r²SCAN+rVV10 run on dicobalt boride (I4/mcm, tetragonal) finished: formation energy = -0.20 eV/atom
MACE-MPA-0 (machine-learned potential) run on BaSi (Cmcm) finished: volume = 31.6 Å³/atom; vs lab value: volume 30.97 Å³/atom (diffraction)
r²SCAN+rVV10 run on Br6OsPb2 (Fm-3m, cubic) finished: net magnetic moment = 0.00 μB/atom
GGA-PBE run on C4FeY2 (Ibam, orthorhombic) finished: net magnetic moment = 0.00 μB/atom
r²SCAN run on Cr2LiO6V (R3, rhombohedral) finished: theoretical least direct gap = 1.22 eV
r²SCAN run on LiMgRhZn (F-43m, cubic) finished: phonon-limited resistivity at 300 K along the best direction in r2SCAN = 6.85 μΩ cm, ratio of the highest to the lowest resistivity by direction in r2SCAN = 1, phonon-limited resistivity at 77 K by Ziman's formula in r2SCAN = 1.15 μΩ cm, rise of the phonon-limited resistivity with temperature at 300 K in r2SCAN = 0.37 % per K, Drude lifetime of the electrons at 300 K in r2SCAN = 16.5 fs, plasma energy in r2SCAN = 6.58 eV
PBEsol, quasi-harmonic to first order run on Nb5Ga4 (P63/mcm) finished: mean linear thermal expansion from 300 to 1000 K by PBEsol = 8.0 10⁻⁶/K, mean linear thermal expansion at 300 K by PBEsol = 7.6 10⁻⁶/K, mean Grüneisen parameter at 300 K by PBEsol = 1.62, thermal pressure coefficient at 300 K by PBEsol = 3.89 MPa/K
r²SCAN run on Br4Cl2Li2Zr (C2/m, monoclinic) finished: density = 3.39 g/cm³, energy above competing phases = 2 meV/atom, cohesive energy = 3.69 eV/atom